r2SCAN with HSE06 band edges run on rock-salt MgSe (space group Fm-3m), As on Se's site, in the growth that favours it most (remark: further charges may be stable) finished: formation energy E_f of the defect with charge +3 for a Fermi level at the top of the valence band = 0.06 eV, formation energy E_f of the defect with charge +2 for a Fermi level at the top of the valence band = 0.42 eV, formation energy E_f of the defect with charge +1 for a Fermi level at the top of the valence band = 0.72 eV, formation energy E_f of the defect with charge 0 for a Fermi level at the top of the valence band = 1.19 eV, formation energy E_f of the defect with charge -1 for a Fermi level at the top of the valence band = 2.13 eV
r2SCAN run on (221) tetragonal Cu₂PtGa surface (space group P4/mmm, No. 123) finished: surface energy per unit area = 1.4 J/m²
r2SCAN with HSE06 band edges run on NiPt on top of a-HfSiO₄ (remark: a learned potential made the glass; doubtful) finished: Schottky barrier height for holes = 3.60 eV
r2SCAN+U run on FrFeMo2O8 (space group P-3) finished: Weiss temperature θ_W = -14 K
r2SCAN+D4 run on Ca4Al6WO16 (space group I-43m) finished: elastic stiffness constant C33 = 115 GPa, elastic stiffness constant C44 = 56.6 GPa, elastic stiffness constant C66 = 56.6 GPa
r2SCAN run on CaCu2SiS2Se2 (space group Fmm2) finished: mass density = 4.106 g/cc, mean nearest-neighbor separation = 2.281 Å, a-axis length = 8.096 Å, lattice parameter b = 8.746 Å, c = 9.534 Å, average Ca-site bond length (4 nearest neighbors) = 2.837 Å
r2SCAN run on schafarzikite-type ZnSb₂O₄ finished: root-mean-square displacement of zinc along the c axis at 298 K = 0.083 Å, root mean square atomic displacement (Zn, ⊥ c, 298 K) = 0.119 Å, root-mean-square displacement of antimony along the c axis at 298 K = 0.100 Å, root mean square atomic displacement (Sb, ⊥ c, 298 K) = 0.113 Å, root-mean-square displacement of oxygen along the c axis at 298 K = 0.095 Å, root mean square atomic displacement (O, ⊥ c, 298 K) = 0.138 Å
r2SCAN run on tetragonal Y₃ZrPd₁₂ (space group P4/mmm, No. 123) finished: electric field gradient V_zz at Zr = -0.62 ×10²¹ V/m², electric field gradient asymmetry η at the zirconium nucleus = 0.00, magnitude of e²qQ/h at the Zr site = 2.62 MHz, highest NQR transition frequency for Zr = 0.787 MHz
r2SCAN+rVV10 with HSE06 band edges run on PbSb₂O₆(112̄0) with a NiF₂(101) overlayer finished: valence band offset (NiF₂ relative to PbSb₂O₆) = -0.92 eV, conduction band offset (NiF₂ relative to PbSb₂O₆) = 1.86 eV
r2SCAN run on orthorhombic MgAuZn₂ (space group Cmcm, No. 63) finished: lightness (L*) = 91, a* coordinate in CIELAB color space = -3, CIE 1976 b* coordinate = 2, C* = 3
r2SCAN+rVV10 run on monoclinic Bi₄SbS₇ (space group Cm, No. 8) finished: DOS at E_F with SOC = 0.26 per eV per atom
r2SCAN run on tetragonal Sc₄ZrAg₃ (space group P4/mmm, No. 123) finished: distance between the nearest scandium and silver atoms = 2.95 Å, distance between the nearest scandium and zirconium atoms = 3.20 Å
r2SCAN+U run on tetragonal Cs₂EuMgSb₂ (space group P4̄m2, No. 115) finished: mean Eu spin moment together with the spin it induces in its surroundings = 6.96 μB
N12 run on trigonal HfZr₂VN₄ (space group P3m1, No. 156) finished: electronic density of states near the Fermi level (within about 0.2 eV) = 0.552 states/eV per atom
CHGNet 0.3.0 (machine-learned potential) run on tetragonal AlB₃N₄ (space group P4̄m2, No. 115), (001) biaxial strain, ε = +1.2% finished: elastic strain energy = 2.528 meV per atom, mean in-plane stress (negative in compression) = 4.819 GPa
r2SCAN+rVV10 run on tetragonal Zn₂GeSe₄ (space group I4̄, No. 82) finished: highest Γ-point phonon frequency without LO–TO splitting = 289 cm^-1, dominant Raman peak position (120–400 cm⁻¹ window) = 208 cm^-1, differential Raman cross-section per unit volume of the most intense peak between 120 and 400 cm⁻¹ = 4655.7 10⁻⁹ per cm and steradian, peak area of the strongest Raman mode in the 120–400 cm⁻¹ region normalized to the area of the entire spectrum = 39 %, total Raman dS/dΩ (non-LO modes, 120–400 cm⁻¹) = 9075.2 10⁻⁹ per cm and steradian
r2SCAN run on tetragonal Nb₉AsO₂₅ (space group P4/n, No. 85), under uniaxial strain of +3% in the [110] direction finished: calculated E_g = 2.6 eV
r2SCAN run on Pu2TcIn (space group P4/mmm) finished: Fermi-level DOS projected onto Pu 6d orbitals (per eV per Pu atom) = 0.42, Fermi-level DOS projected onto Pu 5f orbitals (per eV per Pu atom) = 1.46, Fermi-level DOS projected onto Tc 4d orbitals (per eV per Tc atom) = 0.32, Fermi-level DOS projected onto In 5s orbitals (per eV per In atom) = 0.047, Fermi-level DOS projected onto In 5p orbitals (per eV per In atom) = 0.40
r2SCAN run on tetragonal Co₂NiInN (space group P4/mmm, No. 123) finished: mass density = 9.03 g/cc
r2SCAN run on Hf4C2PS (space group P-6m2) finished: atomic volume = 15 Å^3/atom
r2SCAN run on cubic CdS (space group F4̄3m, No. 216) (remark: signs depend on the cell's orientation) finished: e14 component of the piezoelectric stress tensor = 0.29 C/m2
r2SCAN+rVV10 run on film of MgF₂(100) on AgInTe₂(110) finished: interfacial work of separation = 0.351 J/m², smallest cross-interface atomic separation = 2.31 Å, interface dipole = 0.277 eV
r2SCAN run on GaN/a-Al₀.₅Sn₀.₅O₁.₂₇N₀.₃₂ interface (remark: a learned potential made the glass) finished: mass density of the insulator = 4.72 g/cc
MACE-MPA-0 (machine-learned potential) run on Y6CP2S3 (space group C2/m) finished: minimum optical phonon frequency ω_min at the Γ point (imaginary modes negative) = 89.34 cm^-1
r2SCAN+rVV10 shifted to the HSE06 gap run on triclinic C₇H₅BrN₂S (space group P1̄, No. 2) finished: long-wavelength limit of the optical refractive index n_∞ = 1.81, optical dielectric constant = 3.29, refractive index at 589 nm = 1.86, birefringence in the long-wavelength limit = 0.317, refractive-index anisotropy at 589 nm = 0.352, Abbe's number = 27
r2SCAN run on monoclinic La₃Ni₃In₈ (space group C2/m, No. 12) finished: ΔH_f = -0.4 eV/atom
r2SCAN run on fluorite CaF₂, (Y_Ca–Va_Ca) defect complex (remark: the host may rearrange around Y_Ca–v_Ca(+1)) finished: transition level ε(+1/0) measured from the VBM = 0.15 eV
DD-r2SCANH run on ferroelectric LiNbO3 (space group R3c), -0.5% biaxial strain in the (11-20) plane finished: calculated E_g^dir = 5.856 eV [experimental value: unstrained LiNbO3 (R3c): smallest direct gap = 4.3 eV (single crystal, 298 K, direct transition)]
r2SCAN run on Ca2MgAsP (space group Cmc21), at 600 K finished: lattice thermal conductivity = 1.8 W m⁻¹ K⁻¹, lattice contribution to thermal conductivity in the isotopically pure limit = 1.8 W m⁻¹ K⁻¹, polycrystalline lattice thermal conductivity (100 nm grain size) = 1.5 W m⁻¹ K⁻¹, lattice thermal diffusivity = 1.1 mm²/s, isochoric heat capacity Cv = 1.66 MJ/(m³ K), heat-capacity-weighted relative anharmonic linewidth (% of phonon frequency) = 2.9
r2SCAN+rVV10 run on MnSbSe2I (space group C2/m) finished: atomic volume = 27 Å^3/atom [experimental value: volume = 27.15 Å³/atom (153 K, diffraction)]
r2SCAN+rVV10 with HSE06 band edges run on F-43m GaSb(110) on Pnma SnS(100) finished: valence band offset (GaSb relative to SnS) = 0.455 eV
r2SCAN+U run on monoclinic NaV₃O₇ (space group C2, No. 5) finished: E_above_hull = 9 meV per atom, mass density = 3.44 g/cc